- tetragonal CaIrRuGe2 (I-4m2): r²SCAN+rVV10 volume 17.8 Å³/atom
- tetragonal RhZn4 (I4/m): DFT (r2SCAN) volume 13.6 Å³/atom
- tetragonal CaMgZn2Al (I-4m2): DFT (r2SCAN) volume 20.6 Å³/atom
- ilmenite-type ZnTiO3 (R-3): DFT (PBEsol) volume 10.2 Å³/atom
- monoclinic Ga6Cr4Se15 (Cm): DFT (r2SCAN) volume 23.6 Å³/atom
- CdLaAu2Zn2 (P-3m1), +1.5% uniaxial strain along [11-20]: hybrid DFT (HSE06) volume 21.1 Å³/atom
- monoclinic RaPtCl5 (C2/c): r²SCAN+rVV10 volume 25.6 Å³/atom
- monoclinic MgCdHg2S4 (Pm): optB88-vdW volume 25.7 Å³/atom
- orthorhombic Cs2Se (Fdd2): hybrid DFT (HSE06) volume 49.3 Å³/atom
- Pb2Hg4Se3S3 (P1), +1% biaxial strain in the (001) plane: BEEF-vdW (remark: doubtful: it relaxed to a cell whose proportions differ from the given one's by over 8%) volume 32.7 Å³/atom
- rock salt SrO, +2.25% uniaxial strain along [001]: DFT-LDA volume 16.4 Å³/atom; vs measured: unstrained SrO (Fm-3m): volume = 14.99 Å³/atom (diffraction)
- monoclinic SrAl4O7 (C2/c): r²SCAN+rVV10 volume 13.0 Å³/atom; vs measured: volume = 13.03 Å³/atom (diffraction)
- LaCu6Si2 (P4/mmm): DFT (r2SCAN) volume 14.6 Å³/atom
- orthorhombic Ba2Br5 (Ibam): hybrid DFT (HSE06) volume 33.3 Å³/atom
- Zr8Cu2FeNi (P422): r²SCAN+rVV10 volume 18.5 Å³/atom
- tetragonal Ta5Ni (P4/mmm): MACE-MPA-0 (machine-learned potential) volume 17.0 Å³/atom
- trigonal Cr2HfO8 (P-3m1): r²SCAN+rVV10 volume 13.7 Å³/atom
- cubic Ge7Te8 (Fm-3m): DFT (r2SCAN) volume 27.1 Å³/atom
- Rh3ZnAl2 (P4/mmm): DFT (r2SCAN) volume 13.2 Å³/atom
- triclinic Cs3Cu4Mn(SO4)8 (P1): r²SCAN+U volume 14.7 Å³/atom
- triclinic ZrTiS4Br3Cl (P1): SevenNet-l3i5+D3(BJ) (machine-learned potential) volume 24.0 Å³/atom
- NbNiB (Pnma): DFT (r2SCAN) volume 10.9 Å³/atom; vs measured: NbNiB (Cmcm): volume = 11.41 Å³/atom (diffraction)
- hexagonal V6ON5 (P-62m): DFT (r2SCAN) volume 8.5 Å³/atom
- cubic Pt2Se (Pm-3n): r²SCAN+rVV10 volume 19.9 Å³/atom